When BiTeI (space group F-43m, cubic) (temperature: 300) is calculated with HSE06, the lattice thermal cond. κ_latt ∥ c (T = 300 K, HSE06, Boltzmann eq.) is 0.59 W m⁻¹ K⁻¹. In the lab, BiTeI (P3m1) shows a thermal conductivity of 1 W/(m K) (polycrystal, 300 K, less the electrons' part, laser flash with Dulong-Petit heat capacity).